FeP4O12 (P21) by r²SCAN+U => magnetic moment per atom 0.00 Bohr magnetons per atom
Zr2BBr2 (R-3m) by r²SCAN+rVV10 => magnetic moment per atom 0.00 Bohr magnetons per atom
ZrNbO4 (Cmmm) by r2SCAN meta-GGA => magnetic moment per atom 0.00 Bohr magnetons per atom
Pu2HBr3 (C2/m) by r²SCAN+U => magnetic moment per atom 2.00 Bohr magnetons per atom
MgHf2N3 (Cmmm) by r2SCAN meta-GGA => magnetic moment per atom 0.00 Bohr magnetons per atom
Ca2MnBr6 (P-31m) by r²SCAN+U+rVV10 => magnetic moment per atom 0.00 Bohr magnetons per atom
HfMnRhFe (P-42m) by r2SCAN meta-GGA => magnetic moment per atom 1.45 Bohr magnetons per atom
Zr2CrFe3 (R-3m) by SOGGA (remark: not the ground state) => magnetic moment per atom 0.29 Bohr magnetons per atom
Ni2HfGa (Fm-3m) by r2SCAN meta-GGA => magnetic moment per atom 0.00 Bohr magnetons per atom
CrTeSe4 (P2/c) by r²SCAN+rVV10 (remark: the magnetic order is undecided) => magnetic moment per atom 0.00 Bohr magnetons per atom
BaCaNiF7 (P21/c) by r²SCAN+U => magnetic moment per atom 0.00 Bohr magnetons per atom
Na3Mn3FeS8 (R-3m) by r2SCAN meta-GGA => magnetic moment per atom 0.41 Bohr magnetons per atom
KGaTe2 (I4/mcm) by r2SCAN meta-GGA => magnetic moment per atom 0.00 Bohr magnetons per atom
hexagonal iron monogermanide (P6/mmm), +3% biaxial strain parallel to (10-10) by DFT-LDA => magnetic moment per atom 0.92 Bohr magnetons per atom; vs expt.: unstrained FeGe (cubic B20, P213): saturation moment per atom 0.5 μB
Pt2ScInTe5 (P-1) by r²SCAN+rVV10 => magnetic moment per atom 0.00 Bohr magnetons per atom
La5Se4Br (R-3m) by r²SCAN+rVV10 => magnetic moment per atom 0.00 Bohr magnetons per atom
pretulite (scandium(III) phosphate) by r2SCAN meta-GGA => magnetic moment per atom 0.00 Bohr magnetons per atom
La3BiN (Cmcm) by r²SCAN+rVV10 => magnetic moment per atom 0.00 Bohr magnetons per atom
Sr4AuZn3 (P4/mmm) by r2SCAN meta-GGA => magnetic moment per atom 0.00 Bohr magnetons per atom
V4Ru5Ge (P4/mmm) by r2SCAN meta-GGA => magnetic moment per atom 0.34 Bohr magnetons per atom
V3PO7 (R3m), ferromagnetic alignment by mTASK => magnetic moment per atom 0.55 Bohr magnetons per atom
C22H18CuN10O14S4 (P-1) by r²SCAN+rVV10 => magnetic moment per atom 0.01 Bohr magnetons per atom
Heusler Co2MnGa (Fm-3m) by r2SCAN meta-GGA => magnetic moment per atom 1.10 Bohr magnetons per atom; vs expt.: saturation moment per atom 1.012 μB (L21 full Heusler (Cu2MnAl type), magnetometry)
TaNb2Fe (I4/mmm) by r2SCAN meta-GGA => magnetic moment per atom 0.00 Bohr magnetons per atom
AgNb4S8 (R3m) by r²SCAN+rVV10 => magnetic moment per atom 0.14 Bohr magnetons per atom
Zr2FeIr9 (P4/mmm) by r2SCAN meta-GGA => magnetic moment per atom 0.26 Bohr magnetons per atom
MnNi2 (I41/amd) by r2SCAN meta-GGA => magnetic moment per atom 1.63 Bohr magnetons per atom
TaV2MoSe6 (R3), under 5 GPa by DFT (PBEsol) => magnetic moment per atom 0.12 Bohr magnetons per atom
CoIrCuGe (F-43m) by r2SCAN meta-GGA => magnetic moment per atom 0.00 Bohr magnetons per atom
Ti6Ta5NbN14 (P1) by r2SCAN meta-GGA => magnetic moment per atom 0.00 Bohr magnetons per atom
V3Co2PN (P4/mmm) by r2SCAN meta-GGA => magnetic moment per atom 0.53 Bohr magnetons per atom
Rh4NiPt5 (P3m1), constrained to the Rh4NiCu5 lattice by HSE06 hybrid DFT (remark: doubtful) => magnetic moment per atom 0.92 Bohr magnetons per atom